Calculated properties

Crystal	Symmetry	observed	Theory	Remark	net spin moment [μB per atom]
Li$_2$Pd$_3$As$_2$O$_{12}$	P$\bar{1}$, triclinic	-	DFT (r2SCAN)	-	0.00
SrAl$_2$H$_2$	P$\bar{3}$m1, trigonal	-	DFT (PBEsol)	-	0.00
KHgCd	Pnma	-	DFT (r2SCAN)	-	0.00
delta-MoN	P6$_3$mc, hexagonal	-	DFT (r2SCAN)	-	0.00
Cs$_6$PtS$_2$	P$\bar{3}$m1, trigonal	-	r2SCAN+rVV10	-	0.00
Mg$_{12}$Ni$_2$Sn$_3$	I4/mmm, tetragonal	-	DFT (r2SCAN)	-	0.00
ordered Ga$_{0.5}$Al$_{0.5}$Br$_2$	Pnna, orthorhombic	-	r2SCAN+D4	-	0.00
MnGaGe	P4/nmm, tetragonal	saturation moment per atom = 0.5533 μB (4.2 K, saturation magnetization)	DFT (PBE)	-	0.69
TmPt2Sn	Fm-3m	-	DFT (PBE)	4f moments left out	0.00
NiF$_3$	P312, trigonal	-	DFT (r2SCAN)	-	0.00
MgMn$_2$Ge	Cmcm, orthorhombic	-	DFT (r2SCAN)	-	0.00
Ba$_2$FeSiO$_6$	P2$_1$, monoclinic	-	DFT (r2SCAN)	-	0.00